Simulation summary

According to DFT (r2SCAN), monoclinic Cs8La10N2S17 (Cm) has a calculated density of 4.39 g/cm³ and a cohesive energy of the solid of 4.91 eV/atom.

According to DFT (r2SCAN), monoclinic Ca2FePtO6 (P21/c) has a DOS at the Fermi level (SOC included) of 0.43 per eV per atom and a cohesive energy including spin-orbit coupling of 5.10 eV/atom.

At the DFT (r2SCAN) level, delafossite CuAlO2 (R-3m) (remark: without LO-TO splitting) shows a highest-frequency Γ mode without LO–TO splitting of 773 cm^-1. In the lab, it shows a highest zone-centre phonon of 767 cm⁻¹ (delafossite, powder, Raman spectroscopy).

According to HSE06 + SOC, hole carriers in monoclinic K2TiHF7 (P21/m) (remark: The holes are so heavy that they may hop rather than move in bands, which the calculation assumes) has an absolute Seebeck coefficient S(T = 300 K) at doping level N = 1e+18 cm⁻³ of 858 uV/K, an absolute Seebeck coefficient S(T = 300 K) at doping level N = 1e+19 cm⁻³ of 659 uV/K, an absolute Seebeck coefficient S(T = 300 K) at doping level N = 1e+20 cm⁻³ of 461 uV/K and an absolute Seebeck coefficient S(T = 300 K) at doping level N = 1e+21 cm⁻³ of 260 uV/K.

According to DFT-PBEsol, Pb substituting for Ga in rhombohedral LaGaO3 (R-3c) (1 in 8) has a net spin magnetisation per cell of 0.997 μ_B and a maximum site-projected spin moment of 0.191 μ_B.

According to r2SCAN+rVV10, orthorhombic SnGeS2 (Pmc21) (at 300 K) has a median phonon mean free path for heat conduction of 15 nm, a median phonon group velocity (heat-carrying modes) of 1.7 km s⁻¹ and a median heat-carrier lifetime of 8.5 ps.

At the r2SCAN+U level, orthorhombic Cs2PuO3 (Cmc21) shows an EFG V_zz (Cs) of 3.74 ×10²¹ V/m², an electric field gradient asymmetry η at the cesium nucleus of 0.45, a magnitude of the Cs quadrupole coupling constant of 0.310 MHz and a frequency of the uppermost Cs NQR line of 0.065 MHz.

According to DFT (r2SCAN), tetragonal La2ScRh4As3 (P-4m2) has an unscreened intraband plasma energy of 2.12 eV, a minimum Drude plasma frequency over polarization directions of 1.79 eV, a first (lowest) plasmon energy of 14.96 eV, a solar absorptance α_s (opaque) of 52 %, a T_lum (film thickness 10 nm) of 28 % and a hyperbolic bandwidth of 0.00 eV.

At the DFT-PBEsol level, CsHSe (P21/m) shows a lowest zone-center optical phonon frequency (negative if imaginary) of 15.94 cm^-1, a mean clamped-ion dielectric constant of 3.207 and a mean long-wavelength refractive index of 1.791.

According to DFT (r2SCAN), rhombohedral CoNi2Pd (R-3m) has a lowest zone-center optical phonon frequency (negative if imaginary) of 77.82 cm^-1.

At the HSE06 + SOC level, the HgZnSe (6.25% Hg)/ZnMgSe (87.5% Zn) heterojunction on GaAs(110) shows a conduction-band offset (Zn0.875Mg0.125Se minus Hg0.0625Zn0.9375Se) of 0.173 eV, a valence-band offset (Hg0.0625Zn0.9375Se minus Zn0.875Mg0.125Se) of 0.175 eV, a calculated E_g(Hg0.0625Zn0.9375Se) of 2.078 eV and a calculated E_g(Zn0.875Mg0.125Se) of 2.425 eV.

According to r2SCAN and r2SCAN+rVV10, orthorhombic La2Se2S (Cmc21) has a high-frequency dielectric constant of 7.23, a phonon contribution to the static permittivity of 10.9, a n of 2.69, a n_max − n_min of 0.099, a reflectance in the transparent region below the gap of 0.210 and an electronic dipole polarizability of 22.5 Å³ per formula unit.

At the r2SCAN+rVV10 level, monoclinic NbCl4 (C2/m) shows an incompressibility of 19 GPa.

According to DFT (r2SCAN), 4H-GeC has an electron effective mass m* of 0.36 m_e.

At the DFT (r2SCAN) level, hexagonal Y2Fe17N3 (P63/mmc) shows an electronic density of states at the Fermi level N(E_F) of 0.41 per eV per atom.

At the DFT (r2SCAN) level, the (1110) surface plane of tetragonal Zn5TeSe4 (I-4m2) (outermost layer Zn5TeSe4, subsurface Zn5TeSe4, from the bulk band edges) shows a surface ionisation energy of 5.6 eV.